{"formula": "Mo-Zr-Co metallic glass (36 at.% Zr and 12 at.% Co, balance Mo)", "xc": "r²SCAN", "remark": "a learned potential made the glass", "isochoric specific heat capacity from harmonic phonons at 100 K [J/g·K]": 0.187, "isochoric specific heat capacity from harmonic phonons at 150 K [J/g·K]": 0.229, "isochoric specific heat capacity from harmonic phonons at 200 K [J/g·K]": 0.249, "isochoric specific heat capacity from harmonic phonons at 250 K [J/g·K]": 0.259, "isochoric specific heat capacity from harmonic phonons at 300 K [J/g·K]": 0.264, "isochoric specific heat capacity from harmonic phonons at 400 K [J/g·K]": 0.270}
{"formula": "ThSe₂", "sg": "Pnma", "xc": "r2SCAN + SOC", "remark": "The undoped crystal's own electrons and holes change the coefficient by 10 μV/K or more up to 10¹⁸ per cm³ at 900 K, and the second set's often at heavier doping and lower temperature too. Those values hang on the gap, and on giving electrons and holes the same relaxation time. r2SCAN usually makes a gap too narrow. HSE06 gives these bands a gap of 1.03 eV", "intrinsic thermopower at 600 K [uV/K]": 64, "intrinsic thermopower at 900 K [uV/K]": 45}
{"formula": "Cu₄LiPt₇", "sg": "Pmm2", "xc": "HSE06", "remark": "doubtful: it includes the strain energy of another functional's geometry", "formation enthalpy [eV/atom]": -0.2}
{"formula": "Ni₁₂La₂Si₇", "sg": "P6̄", "xc": "r²SCAN", "volume-normalized absorption cross section of a small nanosphere in water (400–700 nm) [μm²/μm³]": 20, "volume-normalized absorption cross section of a small nanosphere in water (700–1350 nm) [μm²/μm³]": 6.0}
{"formula": "Ti₃O₅", "sg": "P2/c", "xc": "r2SCAN+U", "Curie–Weiss temperature [K]": -95}
{"formula": "SrIrAl2", "sg": "R-3m", "xc": "r²SCAN", "avg. Bader vol. (Sr) [Å³]": 21.1, "avg. Bader vol. (Ir) [Å³]": 46.4, "avg. Bader vol. (Al) [Å³]": 11.4}
{"formula": "Cd₂GeSe₄", "sg": "Aem2", "xc": "PBEsol+D3(BJ)", "remark": "doubtful: it includes the strain energy of another functional's geometry", "energy relative to the ordered I4̄ structure [meV atom⁻¹]": 59.39}
{"formula": "GaIn₂N₃", "sg": "P3̄m1", "case": "uniaxial ε_[0001] = +1.5%, ε_⊥ = 0", "xc": "HSE06", "computed E_g^dir [eV]": 1.487}
{"formula": "LaLuₓSc₁₋ₓO₃ (x = 0.375)", "sg": "Pnma", "case": "randomly mixed alloy", "xc": "HSE06", "computed VBM–CBM gap [eV]": 5.9}
{"formula": "Ga₂BaSe₄", "sg": "Cccm", "xc": "r2SCAN+rVV10 shifted to the HSE06 gap", "index of refraction along a at a wavelength of 589 nm": 2.61, "refractive index for 589 nm light polarised parallel to the b-axis": 2.42, "refractive index n_c at 589 nm": 2.43}
{"formula": "GdNO₅H₂", "sg": "P2₁", "experiment": "volume 10.11 Å³/atom (296 K, diffraction)", "xc": "PBE", "atomic volume [Å³/atom]": 11}
{"formula": "RhRuTaGe", "sg": "I4̄m2", "xc": "r²SCAN", "magnitude of C_Q(Ru) [MHz]": 20.1, "highest ν_NQR(Ru) [MHz]": 6.04, "zz component of the Rh electric-field-gradient tensor in its principal axis system [×10²¹ V/m²]": -1.11, "η_Q(Rh)": 0.00, "zz component of the Ge electric-field-gradient tensor in its principal axis system [×10²¹ V/m²]": 3.43, "η_Q(Ge)": 0.00}
{"formula": "CaAuO2", "sg": "C2/m", "xc": "r²SCAN", "m_e* at 7° from [101] [m₀]": 0.27, "electron effective mass m_e* along the b direction [m₀]": 0.42, "m_e* at 30° from [101̄] [m₀]": 1.7}
{"formula": "Li2PdBr6", "sg": "P-31m", "case": "sheet, 2 layers", "xc": "rVV10", "conduction band minimum below the vacuum level [eV]": 6.0}
{"formula": "C₁₀H₉N₃OS", "sg": "P1̄", "xc": "HSE06", "computed minimum direct band gap [eV]": 3.69, "computed E_g (with SOC) [eV]": 3.68}
{"formula": "CaAl2SiO6", "sg": "Cc", "case": "Al on Ca's site", "xc": "r2SCAN with HSE06 band edges", "E_ZPL (hole capture, initial charge 0) [eV]": 4.97, "d_FC (hole capture, initial charge state 0) [eV]": 1.99, "average phonon energy for hole capture in charge state 0 [meV]": 49, "lower bound on the Huang–Rhys factor S for hole capture in charge state 0": 40.4, "ΔE_b (classical, nonradiative hole capture, q = 0) [eV]": 1.12, "vertical emission energy for radiative hole capture by the 0 state [eV]": 2.98}
{"formula": "Cs2PbCl6", "sg": "P-3m1", "case": "(10-10) surface, 12.6 Å film", "xc": "SevenNet-l3i5 (machine-learned potential)", "surface energy [J/m2]": 0.1}
{"formula": "rhombohedral CuFeO₂ (011̄2) covered by monoclinic ZrTe₃ (001)", "xc": "r2SCAN+rVV10", "shortest nearest-neighbour distance across the interface [angstrom]": 3.09, "interface dipole potential [eV]": -0.14}
{"formula": "OsBaRb₂O₄", "sg": "I4̄", "xc": "r²SCAN", "O 2p orbital occupancy per atom": 5.1, "band center ε_2p − E_VBM of occupied O states [eV]": -3.55}
{"formula": "Ag₃SbTe₃", "sg": "R3c", "xc": "HSE06", "computed minimum direct band gap [eV]": 1.42}
{"formula": "Nb₂TeS₂", "sg": "Cm", "xc": "PBEsol", "average distance from Te to its 4 nearest neighbors [angstrom]": 2.842, "average distance from S to its 4 nearest neighbors [angstrom]": 2.540}
{"formula": "MnGeF₆", "sg": "Fm3̄m", "xc": "r2SCAN+U", "atomic volume [Å³/atom]": 15}
{"formula": "PbCdSnS3", "sg": "P3m1", "xc": "r²SCAN", "computed E_g^dir [eV]": 0.733}
{"formula": "AgNi3O2F6", "sg": "P-3m1", "xc": "r2SCAN+U", "zz component of the O electric-field-gradient tensor in its principal axis system [×10²¹ V/m²]": -3.02, "η_Q(O)": 0.00, "magnitude of C_Q(O) [MHz]": 1.87, "highest ν_NQR(O) [MHz]": 0.561, "zz component of the F electric-field-gradient tensor in its principal axis system [×10²¹ V/m²]": -11.5, "η_Q(F)": 0.28}